{"formula": "Th₂MnAl₄", "sg": "No. 63", "xc": "GGA-PBE", "max. atomic moment [μB]": 2.97, "Js [T]": 0.00, "modulus of the electron spin polarization P(EF) [%]": 0.0, "magnetic energy difference ΔE = E_other − EFM (lowest-energy other order) [meV per magnetic atom]": -30}
{"formula": "CrRuO₄", "sg": "No. 109", "xc": "r2SCAN+U", "max. atomic moment [μB]": 2.22, "Js [T]": 0.00, "modulus of the electron spin polarization P(EF) [%]": 100}
{"formula": "NiAl₂GeO₆", "sg": "No. 146", "xc": "r2SCAN+U", "remark": "the magnetic order is undecided", "max. atomic moment [μB]": 1.68, "Js [T]": 0.00, "magnetic energy difference ΔE = E_other − EFM (lowest-energy other order) [meV per magnetic atom]": -0.4}
{"formula": "Rb₁₃Fe₄O₁₇", "sg": "No. 1", "xc": "HSE", "max. atomic moment [μB]": 2.25, "Js [T]": 0.08, "magnetic energy difference ΔE = E_other − EFM (lowest-energy other order) [meV per magnetic atom]": -3}
{"formula": "CoPtI6", "sg": "R-3", "xc": "r2SCAN+U+rVV10", "max. atomic moment [μB]": 2.57, "Js [T]": 0.00, "magnetic energy difference ΔE = E_other − EFM (lowest-energy other order) [meV per magnetic atom]": -4}
{"formula": "Ca₃NiMnO₆", "sg": "No. 167", "xc": "r²SCAN", "remark": "the magnetic order is undecided", "max. atomic moment [μB]": 2.46, "Js [T]": 0.09, "magnetic energy difference ΔE = E_other − EFM (lowest-energy other order) [meV per magnetic atom]": -18, "experiment": "ordered moment 2.2 μB (for Mn, neutron powder diffraction)"}
{"formula": "Ce₃Co₈P₆", "sg": "No. 65", "xc": "r²SCAN", "max. atomic moment [μB]": 1.75, "Js [T]": 0.07, "modulus of the electron spin polarization P(EF) [%]": 25}
{"formula": "β-manganese selenide", "xc": "HSE", "max. atomic moment [μB]": 4.40, "Js [T]": 0.00, "magnetic energy difference ΔE = E_other − EFM (lowest-energy other order) [meV per magnetic atom]": -83}
{"formula": "Ti3Ru3Rh2Ge2", "sg": "P4/nmm", "xc": "r²SCAN", "max. atomic moment [μB]": 0.32, "Js [T]": 0.03, "modulus of the electron spin polarization P(EF) [%]": 29, "magnetic energy difference ΔE = E_other − EFM (lowest-energy other order) [meV per magnetic atom]": 0.0}
{"formula": "Rb₃GdO₃", "sg": "No. 12", "xc": "r²SCAN", "max. atomic moment [μB]": 6.77, "Js [T]": 0.00, "magnetic energy difference ΔE = E_other − EFM (lowest-energy other order) [meV per magnetic atom]": -1}
{"formula": "MnNi₄In", "sg": "No. 123", "xc": "r²SCAN", "remark": "the magnetic order is undecided", "max. atomic moment [μB]": 3.62, "Js [T]": 0.13, "modulus of the electron spin polarization P(EF) [%]": 78, "magnetic energy difference ΔE = E_other − EFM (lowest-energy other order) [meV per magnetic atom]": -29}
{"formula": "RuOBr₂", "sg": "No. 71", "xc": "r²SCAN", "max. atomic moment [μB]": 0.58, "Js [T]": 0.00}
{"formula": "KNi₂O₄", "sg": "No. 166", "xc": "r2SCAN+rVV10", "remark": "the magnetic order is undecided", "max. atomic moment [μB]": 1.60, "Js [T]": 0.00, "modulus of the electron spin polarization P(EF) [%]": 0.0, "magnetic energy difference ΔE = E_other − EFM (lowest-energy other order) [meV per magnetic atom]": -4}
{"formula": "Bi₂CoO₆", "sg": "No. 162", "xc": "r2SCAN+U", "max. atomic moment [μB]": 2.66, "Js [T]": 0.00, "magnetic energy difference ΔE = E_other − EFM (lowest-energy other order) [meV per magnetic atom]": -10.3}
{"formula": "GdW₂O₇(OH)", "sg": "No. 7", "xc": "r2SCAN+U", "remark": "the magnetic order is undecided", "max. atomic moment [μB]": 6.86, "Js [T]": 0.53, "magnetic energy difference ΔE = E_other − EFM (lowest-energy other order) [meV per magnetic atom]": 0.0}
{"formula": "Cs₃NiO₂(O₂)₂", "sg": "No. 2", "xc": "r²SCAN", "max. atomic moment [μB]": 0.65, "Js [T]": 0.15, "magnetic energy difference ΔE = E_other − EFM (lowest-energy other order) [meV per magnetic atom]": 1}